Computed values

## Mg<sub>2</sub>Pt<sub>3</sub>In (space group Cmmm)
DFT-r2SCAN results
rigidity modulus: 70.3 GPa
E-modulus: 183 GPa
Poisson's ratio ν: 0.30
ρ: 12.8 g/cc
bulk modulus: 151 GPa
universal anisotropy factor A<sub>U</sub>: 0.31

## ordered Si<sub>0.25</sub>Ge<sub>0.75</sub> (space group Cmcm)
DFT (LDA) results
computed minimum vertical band gap: 0.268 eV

## melt-quenched amorphous GeAsTeS (atomic ratio Ge:As:Te:S = 24:15:29:32)
r2SCAN+rVV10 results
remark: a learned potential made the glass
harmonic specific heat at 500 K: 0.319 J g⁻¹ K⁻¹
harmonic specific heat at 600 K: 0.322 J g⁻¹ K⁻¹

## Cu<sub>2</sub>HgSiSe<sub>3</sub>S (space group Cm), Se vacancy, 2a position with (x, y, z) = (0.64, 0, 0.21)
r2SCAN with HSE06 band edges results
N<sub>unpaired</sub> (q = +2): 0.00
N<sub>unpaired</sub> (q = 0): 0.00
N<sub>unpaired</sub> (q = -1): 1

## ordered Rb<sub>2</sub>Te<sub>1.5</sub>S<sub>1.5</sub> (space group P1), (-111) face
r2SCAN+rVV10 results
surface energy: 0.28 J/m^2

## Ba<sub>2</sub>BiSbO<sub>6</sub>(10-14) covered by AlSb(110)
r2SCAN+rVV10 results
W<sub>sep</sub>: 1.38 J/m^2
d<sub>min</sub> (film–substrate): 1.76 angstrom
interface dipole Δ: 0.84 eV

## B1 iron monoxide
vdW-DF-cx results
m<sub>spin</sub>(Fe): 3.27 μ_B
experimental value: ordered moment 4.03 μB (for Fe, for the composition Fe₀.₉₉O, at 8 K, by neutron diffraction, on a powder)

## strontium metatantalate (SrTa<sub>2</sub>O<sub>6</sub>) (space group P4/mmm), ε<sub>biax</sub> = +2% in the (001) plane
MN12-L results
median energy of optical excitations: 7.061 eV

## PdAuIn<sub>2</sub> (space group P4/mmm), (110) face, d<sub>slab</sub> = 9.4 Å
BEEF-vdW results
remark: doubtful: it includes the strain energy of another functional's geometry
surface energy: 0.42 J/m^2

## MnAgAu<sub>2</sub> (space group P4/mmm)
DFT-r2SCAN results
slope of ln(magnetic moment) vs. ln(volume): 0.25
bulk modulus: 119 GPa

## LaNi<sub>5</sub>Ge<sub>2</sub> (space group Immm)
DFT-r2SCAN results
D(E<sub>F</sub>): 0.62 per eV per atom

## Ni3Fe2Sb(PO4)6 (space group R3)
r2SCAN+U results
ΔH<sub>f</sub>: -1.99 eV atom⁻¹